First-principles data

Crystal & Symmetry & Case & measured & Method & Remark & Result \\
\hline
Bi₄CaO₁₃Si₃ & P6₃ & - & - & r²SCAN & - & root mean square atomic displacement (Ca, ∥ c, 298 K) 0.078 Å; 298 K rms displacement ⟨u_⊥c²⟩^(1/2) of calcium atoms 0.115 Å; root mean square atomic displacement (Bi, ∥ c, 298 K) 0.081 Å; 298 K rms displacement ⟨u_⊥c²⟩^(1/2) of bismuth atoms 0.086 Å; root mean square atomic displacement (Si, ∥ c, 298 K) 0.078 Å; 298 K rms displacement ⟨u_⊥c²⟩^(1/2) of silicon atoms 0.072 Å \\
AlMnNbRu & F4̄3m & - & - & r²SCAN & - & dip position in the reflection spectrum 460 nm; reflectance at the dip 45 % \\
TaNiB3 & Cmcm & - & - & r²SCAN & - & mean net atomic charge of Ta from Bader analysis 1.61 e; mean net atomic charge of Ni from Bader analysis 0.25 e; mean net atomic charge of B from Bader analysis -0.62 e \\
As₂Gd₃Te & P3̄m1 & - & - & HSE & - & calculated band gap 0.00 eV \\
Ca6PdO8 & Fm-3m & - & - & r²SCAN & - & palladium 4d occupation number per atom 8.0; occupied Pd 4d band centre relative to the VBM -3.23 eV; oxygen 2p occupation number per atom 5.3; occupied O 2p band centre relative to the VBM -1.74 eV \\
C₁₇H₁₅BrO & C2 & - & - & r²SCAN+rVV10 shifted to the HSE06 gap & - & refractive index n (λ → ∞) 1.77; optical dielectric constant 3.13; index of refraction at 589 nm 1.81; birefringence in the long-wavelength limit 0.119; 589 nm birefringence 0.132; Vd 27 \\
ScZr4As5 & Immm & - & - & r²SCAN & - & electronic density of states at the Fermi level N(EF) 0.46 per eV per atom \\
CaO₄Y₂ & Pnma & (101) facet, terminated by O (out of YO), with O, Y (out of YO) and Ca beneath, from the bulk band edges & - & r²SCAN & - & surface electron affinity 1.68 eV \\
CrNi₈V & P4/m & (001) plane strained biaxially by -2.4% & - & r²SCAN & - & electronic DOS in a window of about ±0.2 eV centered on the Fermi energy 1.261 states/eV per atom; strain-induced change in total energy 11.47 meV per atom; average of the two in-plane principal stresses (tension taken as positive) -7.409 GPa \\
2H-MoSe₂ & - & Ca_Mo, 5.56% Ca doping & undoped MoSe2 (P63/mmc): band gap = 1.11 eV & HSE06+D3(BJ) & doubtful: the moment doesn't fit the electron count, so bands are partly filled on this k-mesh & calculated largest spacing between adjacent energy levels near the Fermi level 0.216 eV; calculated gap between the highest occupied and lowest unoccupied levels 0.000 eV; net spin magnetization integrated over the cell 1.006 Bohr magnetons; highest spin moment of any atom 0.183 Bohr magnetons \\
Hf₂O₅Se₂Y₂ & I4/mmm & N_Se & - & r²SCAN with HSE06 band edges & further charges may be stable & emission linewidth at 300 K for electron capture by the 0 charge state 0.53 eV \\
theta-Al2O3 & C2/m & at 3 GPa & Al2O3 (α, R-3c) at ambient pressure: band gap = 8.8 eV (300 K) & GLLB-SC & - & calculated lowest direct band-gap energy E_dir 8.509 eV \\
SrLaFeMoO6 & P21 & - & - & HSE06 fit to orders, Monte Carlo & classical, and 578 K with the quantum factor & T_N (HSE06, fit to magnetic configurations) 355 K \\
Ag₆InSb & P6̄m2 & - & - & PET-OMat-S (machine-learned potential) & - & lowest optical phonon frequency at Γ (imaginary shown as negative) 39.81 cm-1 \\
Sn in place of Si at the interface of MoSi2(110) on Si(111) & - & 1.95×10¹⁴ per cm² & - & HSE & a nearly equal site gives another shift; an idealized interface; the same calculation in r2SCAN failed its lab check & change in the conduction-band Schottky barrier with dopant segregation (doped − undoped) -0.07 eV \\
Co₃Cr₄O₂₄P₆ & P1̄ & - & - & r²SCAN+U & - & average Bader volume of Co 10.3 Å^3; average Bader volume of Cr 7.8 Å^3; average Bader volume of P 2.7 Å^3; average Bader volume of O 13.3 Å^3 \\
Ge₂Mo & Pnma & - & - & r²SCAN & without LO-TO splitting & highest-frequency Γ mode without LO–TO splitting 299 cm-1 \\
InMg₄Pd₃ & P4/mmm & ε_[001] = -2.4%, uniaxial & - & r²SCAN & - & electronic DOS in a window of about ±0.2 eV centered on the Fermi energy 0.323 states/eV per atom \\
CS₂ & P4₂/mnm & +2.25% (001) biaxial strain, out-of-plane dimension fixed & - & r²SCAN+rVV10 & doubtful & reciprocal of the direction-averaged inverse hole effective mass 1.335 m_0 \\
BeO & P63mc & (10-10) surface & - & r²SCAN & - & surface energy per unit area 1.86 J m-2 \\
BaLa₂O₈SrV₂ & Amm2 & - & - & GGA-PBEsol & doubtful: the cell and its end members may not have kept one structure & mixing energy relative to SrLaVO₄ and BaLaVO₄ in the Cmcm structure 3.593 meV per atom \\
In₂P₂Sr & R3̄m & - & - & r²SCAN+SOC & The undoped crystal's own electrons and holes change the coefficient by 10 μV/K or more up to 10¹⁸ per cm³ at 900 K, and the second set's often at heavier doping and lower temperature too. Those values hang on the gap, and on giving electrons and holes the same relaxation time. r2SCAN usually makes a gap too narrow. HSE06 gives these bands a gap of 0.95 eV & undoped a-axis Seebeck coefficient at 600 K -454 uV/K; undoped a-axis Seebeck coefficient at 900 K -351 uV/K; Sc (undoped, 600 K) 189 uV/K; Sc (undoped, 900 K) 268 uV/K \\
Mg₂Ni₄O₈Si & I4/mmm & - & - & r²SCAN+U & - & cell volume per atom 9.5 Å³/atom \\
Cl₂Cs₂F₂Pb & I4/mmm & - & - & r²SCAN+rVV10 & - & EFG tensor eigenvalue Vzz for Cl 3.85 ×10²¹ V/m²; (Vxx − Vyy)/Vzz at the Cl site 0.00; abs(CQ) for Cl 7.61 MHz; highest zero-field quadrupole resonance frequency of the Cl nuclei 3.81 MHz; EFG tensor eigenvalue Vzz for F 4.75 ×10²¹ V/m²; (Vxx − Vyy)/Vzz at the F site 0.13 \\
B₂BaMg₂O₆ & P1̄ & - & - & r²SCAN & - & maximum polar LO phonon wavenumber 1424 cm-1 \\
B₂CeCo₃ & P6/mmm & (0001) facet, terminated by half a plane of CeB₂, with 3 Co beneath & - & r²SCAN & - & surface energy per unit area 2.42 J m-2 \\
C₁₆H₁₀O₄ & P2₁/c & - & - & r²SCAN+rVV10 & - & nearest-neighbour C–H distance 1.08 Å; nearest-neighbour C–O distance 1.36 Å \\
Bi₂Se₇Sn₄ & C2/m & - & - & HSE06+SOC & - & ratio of electrical conductivity to relaxation time along the highest-conductivity axis at 300 K without doping 17 ×10¹⁸ per Ω m s; ratio of electrical conductivity to relaxation time along the highest-conductivity axis at 600 K without doping 34 ×10¹⁸ per Ω m s; ratio of electrical conductivity to relaxation time along the highest-conductivity axis at 900 K without doping 49 ×10¹⁸ per Ω m s; second-largest principal value of intrinsic σ/τ at 300 K 6.1 ×10¹⁸ per Ω m s; second-largest principal value of intrinsic σ/τ at 600 K 12 ×10¹⁸ per Ω m s; second-largest principal value of intrinsic σ/τ at 900 K 17 ×10¹⁸ per Ω m s \\
Au₄Cd₂La₅Y & I4mm & - & - & GGA-PBEsol & - & lowest optical phonon frequency at Γ (imaginary shown as negative) 15.82 cm-1 \\
F₂OSb₄Sr₈ & I4/mmm & - & - & r²SCAN+rVV10 & - & average Bader volume of Sr 20.1 Å^3; average Bader volume of Sb 56.4 Å^3; average Bader volume of O 17.2 Å^3; average Bader volume of F 13.6 Å^3 \\
a-Se₆₃.₈S₂₁.₂Ge₁₅ & - & - & - & a learned potential & - & mass density 3.598 g/cm3; number density 31.837 atoms/nm³; MCN 2.303 \\
PdPt₃Sr₂ & R3̄m & - & - & r²SCAN & - & shear modulus 49.1 GPa; tensile modulus 130 GPa; Poisson's ratio σ 0.32; ρ 12 g/cm3; modulus of hydrostatic compression 120 GPa; Ranganathan–Ostoja-Starzewski anisotropy index 0.18 \\